{"formula": "infinite-layer CuCaO2", "xc": "PBEsol", "density of electronic states g(E) within roughly 0.2 eV on either side of the Fermi level [states/eV per atom]": 0.173, "average Fermi velocity [10⁵ m/s]": 6.768}
{"formula": "Tm2HoNa3S6", "sg": "C2/m", "xc": "r²SCAN", "formation energy from the elements [eV/atom]": -2.15}
{"formula": "SnGeAsP", "sg": "P3m1", "xc": "r2SCAN+rVV10", "real part of the dielectric function at 633 nm": 19, "imaginary dielectric function ε_2(633 nm)": 21}
{"formula": "melt-quenched amorphous Co-Zr-Fe-B (20 at.% Zr, 15 at.% Fe and 6 at.% B, balance Co)", "xc": "r²SCAN", "remark": "a learned potential made the glass", "mass per unit volume [g/cc]": 7.94}
{"formula": "K2ThF6", "sg": "Immm", "xc": "r2SCAN shifted to the HSE06 gap", "direct absorption edge (α = 1 μm⁻¹) [eV]": 9.42, "calculated absorption onset energy minus bandgap [eV]": 0.40, "direct absorption edge (α = 10 μm⁻¹) [eV]": 9.65, "α_dir(589 nm) [per μm]": 0.00, "photovoltaic efficiency limit of a 0.5 μm film from direct optical transitions [%]": 0.0}
{"formula": "α-lead orthovanadate", "sg": "C2", "xc": "r²SCAN", "ion-clamped dielectric constant": 5.00, "lattice contribution to the static dielectric constant": 26.5, "refractive index (RI)": 2.24, "birefringence Δn": 0.166, "below-bandgap Fresnel reflectance": 0.146, "α_e [Å³ per formula unit]": 27.1}
{"formula": "Cu7PtPd4", "sg": "P-3m1", "xc": "r²SCAN", "average Bader volume per Pd atom [Å^3]": 15.0, "average Bader volume per Pt atom [Å^3]": 16.1, "average Bader volume per Cu atom [Å^3]": 11.6}
{"formula": "CdGeAsSb", "sg": "Cc", "xc": "optB88-vdW", "formation energy from the elements [eV/atom]": -0.02}
{"formula": "WTaCaO6", "sg": "P4_2nm", "case": "absolute temperature 300 K", "xc": "r2SCAN+U", "lattice thermal conductivity κ_L of an individual 100 nm crystallite along the a axis [W/(m·K)]": 5.0, "lattice contribution to the thermal conductivity along b within one grain of size 100 nm [W/(m·K)]": 5.0, "κ_L along c in a single 100 nm grain [W/(m·K)]": 3.5}
{"formula": "SnAu3Sr3", "sg": "C2/m", "case": "Sn-119 Moessbauer spectrometry", "xc": "r²SCAN", "Sn IS vs. CaSnO3 or SnO2 [mm/s]": 2.03, "nuclear quadrupole splitting of Sn [mm/s]": -0.99, "V_zz(Sn) [×10²¹ V/m²]": 11.7, "quadrupole asymmetry parameter for tin": 0.32}
{"formula": "BiMgNi2O6", "sg": "R3", "xc": "r2SCAN+U", "stiffness coefficient c11 [GPa]": 265, "stiffness coefficient c12 [GPa]": 143, "stiffness coefficient c13 [GPa]": 105, "stiffness coefficient c33 [GPa]": 232, "stiffness coefficient c44 [GPa]": 61.8, "stiffness coefficient c14 [GPa]": -1.5}
{"formula": "barium calcium tungstate (112)/titanium trisulfide (001)", "xc": "r2SCAN+rVV10 with HSE06 band edges", "valence band step from TiS3 to Ba2CaWO6 [eV]": -2.86, "conduction band step from TiS3 to Ba2CaWO6 [eV]": 0.30}
{"formula": "arsenic pentoxide", "sg": "P2_12_12_1", "xc": "r²SCAN", "remark": "signs depend on the cell's orientation", "e14 component of the piezoelectric stress tensor [C/m2]": 0.12, "e25 component of the piezoelectric stress tensor [C/m2]": -0.04, "e36 component of the piezoelectric stress tensor [C/m2]": 0.05}
{"formula": "Pb2NiPtO6", "sg": "R3", "xc": "mTASK", "highest spin moment of any atom [μB]": 1.708}
{"formula": "Hf3C2", "sg": "P-3m1", "xc": "r²SCAN", "formation energy from the elements [eV/atom]": -0.92}
{"formula": "MgGd2Se4 spinel", "xc": "r2SCAN+rVV10", "quadrupole asymmetry parameter for selenium": 0.00}
{"formula": "AlAg2BS4", "sg": "I-4", "case": "S-on-Al antisite defect (S_Al)", "xc": "r2SCAN with HSE06 band edges", "ZPL (h⁺ capture at q = -3) [eV]": 2.07, "Franck–Condon shift for hole capture at charge -3 [eV]": 0.36, "emission maximum assuming radiative hole capture by a center of charge -3 [eV]": 1.71, "spectral width of the emission at room temperature (h⁺ capture, initial q = -3) [eV]": 0.33}
{"formula": "MnNaKSe3", "sg": "P-1", "xc": "r2SCAN+rVV10", "average Bader charge of K [e]": 0.81, "average Bader charge of Na [e]": 0.85, "average Bader charge of Mn [e]": 1.11, "average Bader charge of Se [e]": -0.92}
{"formula": "Cu2LiF4", "sg": "Fd-3m", "xc": "r²SCAN", "density of electronic states g(E) within roughly 0.4 eV on either side of the Fermi level [states/eV per atom]": 0.772, "spin polarisation near the Fermi level [%]": -99.76, "highest spin moment of any atom [μB]": 0.437}
{"formula": "CaLa2MnO6", "sg": "R-3", "xc": "r2SCAN+U", "bulk/shear modulus ratio": 2.54, "longitudinal wave velocity [km/s]": 5.94, "shear wave velocity [km/s]": 3.02, "average sound velocity [km/s]": 3.38, "characteristic Debye temperature Θ [K]": 428, "minimum lattice thermal conductivity [W/(m·K)]": 1.2}
{"formula": "Sr2RhPdN", "sg": "P4/mmm", "xc": "r²SCAN", "modulus of rigidity [GPa]": 35.5, "Young's modulus E [GPa]": 92.0, "Poisson ratio (ν)": 0.29, "theoretical density [g/cc]": 6.13, "bulk modulus (K) [GPa]": 66.7, "universal anisotropy index A^U": 2.6}
{"formula": "L21 SnNi2Ti", "experimental value": "volume 14.11 Å³/atom (diffraction)", "xc": "MACE-MPA-0 (machine-learned potential)", "cell volume per atom [Å³/atom]": 14.3}
{"formula": "Sn3AgCa", "sg": "I4mm", "xc": "HSE06", "cell volume per atom [Å³/atom]": 27.6}
{"formula": "In5As2Sb3", "sg": "R3m", "xc": "HSE06", "cell volume per atom [Å³/atom]": 32.4}
{"formula": "LiZnP", "sg": "F-43m", "xc": "DD-RSH-CAM", "calculated minimum direct energy gap [eV]": 2.628}
{"formula": "Y4AsSe3", "sg": "Cmmm", "xc": "r²SCAN", "visible transmittance T_vis at a film thickness of 10 nm [%]": 84, "hyperbolic bandwidth [eV]": 0.00, "mean imaginary dielectric constant ε₂ due to interband transitions at wavelengths of 800 to 2500 nm": 13}
{"formula": "TbBi", "sg": "Fm-3m", "case": "holes", "xc": "r2SCAN + spin-orbit coupling", "remark": "The undoped crystal's own electrons and holes change the coefficient by 10 μV/K or more up to 10²¹ per cm³ at 300 K, up to 10²¹ at 600 K and up to 10²¹ at 900 K, and the second set's often at heavier doping and lower temperature too. Those values, of which some even have their sign reversed, hang on the overlap, and on giving electrons and holes the same relaxation time. r2SCAN can close a real gap. In the DFT code and without spin-orbit coupling, HSE06 gives these bands no gap", "Seebeck coefficient S at T = 900 K and doping concentration 1e+18 cm⁻³ [uV/K]": -18, "Seebeck coefficient S at T = 900 K and doping concentration 1e+19 cm⁻³ [uV/K]": -18, "Seebeck coefficient S at T = 900 K and doping concentration 1e+20 cm⁻³ [uV/K]": -16, "Seebeck coefficient S at T = 900 K and doping concentration 1e+21 cm⁻³ [uV/K]": 4}
{"formula": "InPd6Sb", "sg": "P-6m2", "xc": "PBEsol", "cell volume per atom [Å³/atom]": 15.7}
{"formula": "glassy S-Ge-Te (34 at.% Ge and 29 at.% Te, balance S)", "xc": "r2SCAN+rVV10", "remark": "a learned potential made the glass", "density (d) [g/cc]": 4.079, "elastic modulus [GPa]": 20.929, "average coordination number": 2.680, "average distance between bonded atoms [Å]": 2.417, "formation energy per atom [eV/atom]": -0.130}
{"formula": "Cu2Ni3La", "sg": "P6/mmm", "case": "pH: 7", "xc": "a Pourbaix diagram (r2SCAN, with tabulated energies of ions and oxides)", "aqueous decomposition free energy ΔG_pbx at 1.23 V and pH 7 [eV/atom]": 3.11, "mole fraction of constituent elements other than O and H leached or evolved as gas at 1.23 V, pH 7 [%]": 67, "volume of oxygen-bearing solid decomposition products relative to the original volume at 1.23 V and pH 7": 0.5}
{"formula": "MnOF", "sg": "Imma", "xc": "r2SCAN+U", "remark": "without LO-TO splitting", "highest optical phonon frequency at Γ [1/cm]": 675}
{"formula": "tin monoxide (001) with a copper tantalum selenide (100) overlayer", "xc": "r2SCAN+rVV10", "minimum interfacial distance [Å]": 2.58}